Simulation summary

Formula & Symmetry & System & Theory & Remark & Cell volume per atom [A^3/atom] & measured \\
\hline
Ag$_{5}$SiS$_{4}$ & Pmmn, no. 59 & - & r2SCAN meta-GGA & - & 21.7 & - \\
KIrV2O8 & C2/m & - & r2SCAN meta-GGA & - & 15.7 & - \\
ZnMoN$_{2}$ & P6$_{3}$mc, no. 186 & - & r2SCAN meta-GGA & - & 10.4 & - \\
Ba$_{2}$MnTeO$_{6}$ & I4/mmm, no. 139 & - & DFT (PBEsol) & not the ground state & 13.6 & Ba2MnTeO6 (Fm-3m): volume 13.82 Å³/atom (2 K, diffraction) \\
Li2CaSiO4 & I-42m & - & r2SCAN meta-GGA & - & 10.2 & volume 10.33 Å³/atom (diffraction) \\
HfTiV$_{2}$Se$_{2}$Te$_{6}$ & P1, no. 1 & - & r²SCAN+D3(BJ) & - & 26.2 & - \\
SbOF$_{3}$ & Imma, no. 74 & - & r²SCAN+rVV10 & - & 13.1 & - \\
Zr$_{2}$S & P6$_{3}$/mmc, no. 194 & uniaxial strain ε = +0.75% along [0001] & DFT-LDA & - & 19.3 & - \\
BaGdCuTeSe$_{2}$ & Cmcm, no. 63 & - & r²SCAN+rVV10 & - & 28.4 & - \\
RbTlCaCl$_{4}$ & I4mm, no. 107 & - & r²SCAN+rVV10 & - & 31.9 & - \\
Li$_{4}$AmAs$_{2}$ & R-3m, no. 166 & - & r2SCAN meta-GGA & - & 18.3 & - \\
Sc$_{2}$ZrAgO & P4/mmm, no. 123 & - & r2SCAN meta-GGA & - & 17.1 & - \\
ZrVF$_{6}$ & Fm-3m, no. 225 & - & r2SCAN meta-GGA & - & 16.8 & volume 16.74 Å³/atom (diffraction) \\
PdCu$_{8}$ & I4/mmm, no. 139 & - & MEAM (force field) & - & 11.9 & - \\
AgBe2BTe4 & No. 121 & - & r2SCAN meta-GGA & - & 23.5 & - \\
Mn2GeSe4 & I-42m & - & r²SCAN+rVV10 & - & 25.6 & Mn2GeSe4 (Pnma): volume 23.35 Å³/atom (diffraction) \\
TiNb$_{2}$O$_{4}$ & P1, no. 1 & - & r²SCAN+U & - & 11.8 & - \\
K$_{3}$Cu$_{2}$InF$_{9}$ & C2/m, no. 12 & - & r²SCAN+U & - & 14.5 & - \\
CaAg$_{2}$SnSe$_{4}$ & I-4, no. 82 & - & DFT-LDA & - & 27.6 & - \\
Y3TaS7 & P63mc & - & r2SCAN meta-GGA & - & 22.5 & - \\
zinc blende cadmium(II) sulfide & - & - & DFT (PBEsol) & - & 24.8 & volume 24.81 Å³/atom (diffraction) \\
YAG (Y3Al5O12) & Ia-3d & - & SCAN & - & 10.8 & volume 10.82 Å³/atom (296 K, diffraction) \\
ZrNiIn & P-62m, no. 189 & - & r2SCAN meta-GGA & - & 17.7 & - \\
NaGaCr2O4 & P21/m & - & r²SCAN+U & - & 11.8 & - \\